{"compound": "Li₂RuH₈", "space_group": "P1, no. 1", "method": "r²SCAN+rVV10", "heat of formation [eV per atom]": -0.23}
{"compound": "CaSbO2I", "space_group": "Cmcm", "method": "r²SCANh", "calculated band gap [eV]": 3.64}
{"compound": "CaLa₂GeI₄", "space_group": "P3̄m1, no. 164", "method": "HSE06", "calculated band gap [eV]": 0.73}
{"compound": "Ti(SeO₃)₂", "space_group": "Pa3̄, no. 205", "method": "HSE06, of the electrons alone, at long wavelengths", "birefringence": 0.000, "real part of the refractive index": 1.931}
{"compound": "Zr2HfC3", "space_group": "I4/mmm", "method": "WC", "near-Fermi-level density of states (DOS, window half-width ≈ 0.2 eV) [states/eV per atom]": 0.144}
{"compound": "Pd2Cd3", "space_group": "P-3m1", "method": "PET-OMAD-S (machine-learned potential)", "volume [Å³/atom]": 19.2}
{"compound": "TiMoB₃", "space_group": "Cmcm, no. 63", "method": "r2SCAN", "heat of formation [eV per atom]": -0.86}
{"compound": "AlB2-type YB2", "space_group": "P6/mmm", "method": "r2SCAN", "near-Fermi-level density of states (DOS, window half-width ≈ 0.4 eV) [states/eV per atom]": 0.286}
{"compound": "α-ZrNBr", "system": "sheet, thickness of 3 layers", "method": "PBE+D3(BJ)", "cleavage energy E_cl [J/m²]": 0.26}
{"compound": "LiCuF₄", "space_group": "I4/mcm, no. 140", "method": "r2SCAN", "density ρ [g/cc]": 3.88, "E_hull (compound itself excluded from the hull) [meV atom⁻¹]": 91, "atomisation energy per atom [eV per atom]": 3.60}
{"compound": "rhombohedral Sb", "system": "+2% equibiaxial strain in (0001)", "method": "PET-OMAD-S (machine-learned potential)", "volume [Å³/atom]": 30.4, "experimental value": "unstrained Sb (R-3m): volume = 30.21 Å³/atom (299 K, diffraction)"}
{"compound": "NiSbP", "space_group": "Cc, no. 9", "method": "r2SCAN", "volume [Å³/atom]": 18.9}
{"compound": "CaMgTi2O6", "space_group": "R-3", "method": "r2SCAN", "magnetization M [μ_B/atom]": 0.00}
{"compound": "Ra2TiTcO6", "space_group": "Amm2", "method": "r2SCAN", "heat of formation [eV per atom]": -2.79}
{"compound": "HgSb₄Se₇", "space_group": "C2/m, no. 12", "method": "r²SCAN+rVV10", "heat of formation [eV per atom]": -0.26}
{"compound": "SmAlO3", "space_group": "Pnma", "method": "HSE06", "volume [Å³/atom]": 10.4, "experimental value": "volume = 10.46 Å³/atom (diffraction)"}
{"compound": "CsAu2Cd2", "space_group": "I4/mmm", "method": "r²SCAN+rVV10", "volume [Å³/atom]": 27.0}
{"compound": "Ga3AlAs4", "space_group": "Cm", "system": "(010) surface, 4.0 Å film", "method": "LDA", "calculated band gap [eV]": 1.79, "experimental value": "Ga0.75Al0.25As (alloy, F-43m): band gap = 1.81 eV (film, 300 K, direct, reflectivity)"}
{"compound": "RbAlSi2O6", "space_group": "C2221", "method": "PBE0", "DFT-PBE0 energy gap E_g [eV]": 7.31}
{"compound": "Ga3AlP3As", "space_group": "Cm", "system": "-1.5% uniaxial strain along [010]", "method": "PBEsol", "hole eff. mass (directional harmonic avg.) [m_0]": 0.200, "total energy per atom referenced to zero strain [meV atom⁻¹]": 2.039, "uniaxial stress (+ tensile, − compressive) [GPa]": -1.984}
{"compound": "Sr₂Sb₂O₂S₃", "space_group": "C2/m, no. 12", "method": "r²SCAN+rVV10", "calculated Kane energy at the minimum direct band gap [eV]": 1.30}
{"compound": "Ga₂SO₂F₄(SO₄)₂", "space_group": "Cm, no. 8", "method": "r²SCAN+rVV10", "density ρ [g/cc]": 3.29, "atomisation energy per atom [eV per atom]": 4.31}
{"compound": "CsRbPdP₂", "space_group": "Cmcm, no. 63", "method": "r²SCAN+rVV10", "magnetization M [μ_B/atom]": 0.00}
{"compound": "alpha-Na₂MgPb", "method": "PBE", "volume [Å³/atom]": 29.5, "experimental value": "volume = 28.75 Å³/atom (293 K, diffraction)"}